First-principles data

Y₅As₄S (I4/m, tetragonal) by r²SCAN → shear modulus 59.2 GPa, Young's modulus 144 GPa, Poisson ratio 0.22, density 5.37 g/cm³, hydrostatic bulk modulus 84.9 GPa, universal anisotropy index 0.49
intermetallic WRhPtNi(100) surface (I4̄m2, tetragonal), thickness t = 5.7 Å by r²SCAN → work function 4.97 eV
La2Pt3Cd3 (Amm2) by r²SCAN → volume 22.9 Å³ per atom
Y2Ni3Ir (R-3m) by r²SCAN (remark: metallic, and in good metals electrons carry most of the heat) → electronic thermal conductivity by Wiedemann Franz at 300 K 19 W/(m K), bulk over shear modulus 2.83, longitudinal sound speed 4.78 km/s, transverse sound speed 2.34 km/s, mean sound speed 2.63 km/s, Debye temperature 313 K, minimum lattice thermal conductivity 0.84 W/(m K)
hexagonal lanthanum oxide by G0W0 with the Bethe-Salpeter equation (from r2SCAN) (remark: estimated for the indirect exciton, with the direct one at 5.45 eV) → theoretical optical gap by G0W0 and the Bethe-Salpeter equation 5.30 eV [observed: band gap 5.4 eV (single crystal, optical absorption edge)]
ZrHf₂Se₄Te₂ (P3m1, trigonal), at the lattice parameters of ZrPt₂Se₄Te₂ by optB88-vdW → density of states within about 0.2 eV of the Fermi level 0.190 states/eV per atom
cobalt palladium sulfide (CoPd₃S₄) (P4₂/m, tetragonal), (110) surface by PBEsol → surface energy 0.83 J/m²
Ni5P4 (P63mc) by r²SCAN → absorption of a small sphere in water (400 to 700 nm) 15 μm²/μm³, absorption of a small sphere in water (700 to 1350 nm) 4.4 μm²/μm³
amorphous SiO2, interstitial H by HSE06 (remark: this method missed its lab check; a learned potential made the glass; HSE06 spreads holes too much in silica; only 5 of 12 sites gave a value) → standard deviation over sites of the vertical level above valence band (charge 0 to -1) 0.09 eV
Eu2ZnVO2Se2 (P3m1) by r2SCAN+U → fastest magnon speed 1.7 km/s, slowest magnon speed 0.68 km/s
Al2SbAs (I-42d) by r²SCAN → band edge's slope at 300 K (valence edge at a fixed lattice) 0.20 meV/K, band edge's zero point shift (valence edge at a fixed lattice) 32 meV, band edge's shift at 300 K (valence edge at a fixed lattice) 74 meV
intermetallic ErPdCu₄ (F4̄3m, cubic) by r²SCAN → plasma frequency 4.91 eV, rms Fermi velocity 4.43 ×10⁵ m/s, resistivity times mean free path 11.0 ×10⁻¹⁶ Ω m²